Q: What does r²SCAN give for Ca$_2$CuAs$_2$ (space group C2/m)?
A: The minimum copper–arsenic bond distance d$_{min}$ is 2.35 angstrom and the minimum calcium–arsenic bond distance d$_{min}$ is 2.97 angstrom.

Task: estimate the GAM result for BaSrZrTaO6 (space group P42/mmc) (remark: doubtful: it includes the strain energy of another functional's geometry).
Answer: formation energy from the elements -2.62 eV atom⁻¹

Q: What does HSE06 give for Sn$_{In}$-H$_{i}$ in cubic In$_2$O$_3$?
A: The total spin moment for q = +2 is 0 μB.

Q: What does r2SCAN+U give for Cu$_2$MgMn$_4$(PO$_4$)$_6$ (space group P1)?
A: The E$_{VBM}$ − E$_{VBM}$(opposite spin) is 0.40 eV and the opposite-spin conduction band edge above the CBM is 2.33 eV.

Q: What does r2SCAN+D3(BJ) give for 3R-WS$_2$ (space group R3m) (at 1 GPa)?
A: The lowest zone-centre optic mode frequency (negative when imaginary) is 302.2 cm^-1, the average lattice thermal conductivity at 300 K is 133.0 W/m·K, the phonon thermal conductivity κ$_{ph}$ in the plane normal to c at 300 K is 196.7 W/m·K, the lattice thermal conductivity κ$_L$ along c at 300 K is 5.466 W/m·K and the lattice thermal conductivity (κ$_{xx}$ + κ$_{yy}$ + κ$_{zz}$)/3 at 300 K with one isotope per element is 185.7 W/m·K.
In the lab, WS2 (P63/mmc) at ambient pressure shows a thermal conductivity of 53 W/(m K) (bilayer), a thermal conductivity of 124 W/(m K) (in the basal plane, 295 K) and a thermal conductivity of 2.9 W/(m K) (along c, 295 K, frequency-domain thermoreflectance).

Q: What does r²SCAN give for the HfNi$_4$P$_2$(2 0 1) surface (space group P4$_2$/mnm) (ISPIN = 1)?
A: The specific surface energy is 1.97 J/m^2.

Task: estimate the HSE06 result for Y$_6$WO$_{12}$ (space group R$\bar{3}$).
Answer: net spin moment 0.00 μ_B/atom

Task: estimate the r²SCAN result for the 121Sb Mössbauer spectrum of RhPtSb (space group F$\bar{4}$3m).
Answer: Sb Mössbauer isomer shift with respect to InSb 3.20 mm/s and Sb quadrupole coupling constant 0.00 mm/s

Q: What does HISS give for TiRuAl$_6$ (space group P4/mmm)?
A: The N(E) within ~0.2 eV of E$_F$ is 0.302 states/eV per atom.

Q: What does r2SCAN+rVV10 give for C$_{18}$H$_{15}$Cl$_3$CoN$_2$ (space group P$\bar{1}$)?
A: The hull distance is 171 meV atom⁻¹, the E$_{coh}$ is 5.08 eV atom⁻¹ and the theoretical density is 1.71 g/cm³.

Task: estimate the r2SCAN+rVV10 with HSE06 band edges result for the point defect Al$_{In}$ in In$_2$AlSb$_3$ (space group I$\bar{4}$m2) (under the most favorable growth conditions for the defect).
Answer: formation energy with the Fermi level at midgap 0.06 eV

Q: What does r²SCAN give for Y$_2$MnInC (space group P4/mmm)?
A: The average interband ε₂ between 800 and 2500 nm is 18.